Computed values

| compound | symmetry | case | theory | remark | result | lab value |
|---|---|---|---|---|---|---|
| Cd7 Rh4 Ti5 | P4/mmm, no. 123 | - | DFT-r2SCAN | - | density 8.42 g/cm³; energy above competing phases 40 meV/atom; cohesive energy 3.68 eV/atom; states at Fermi level 0.52 per eV per atom | - |
| Al4 Cu1 | I4/mmm, no. 139 | - | DFT-PBEsol | - | resistivity at 300 K 4.7 μΩ cm | - |
| Br2 Ca1 Cl1 Tl1 | Amm2, no. 38 | - | r²SCAN+rVV10 | - | calculated least direct gap 4.60 eV | - |
| Hg3 I1 Li1 S3 | R3m, no. 160 | - | DFT-r2SCAN | - | volume 27.1 Å³ per atom | - |
| Mg1 N12 Na2 | P2/m, no. 10 | - | DFT-HSE06 | - | calculated band gap 4.71 eV | - |
| Ag1 Cu1 Sn1 | F-43m, no. 216 | - | DFT-PBEsol | - | bulk modulus 93 GPa | - |
| body-centered cubic K | - | - | DFT-r2SCAN | - | volume 76.5 Å³ per atom | volume 75.62 Å³/atom (diffraction) |
| CuIn2 | C2/m | (010) surface, 3.5 Å film | DFT-PBEsol | doubtful | density of states within about 0.2 eV of the Fermi level 0.632 states/eV per atom | - |